Calculated properties

r²SCAN run on Bi3Ni18AsS16 in I4/mmm finished: V/N = 14.8 Å³/atom [lab value: volume 15.00 Å³/atom (diffraction)]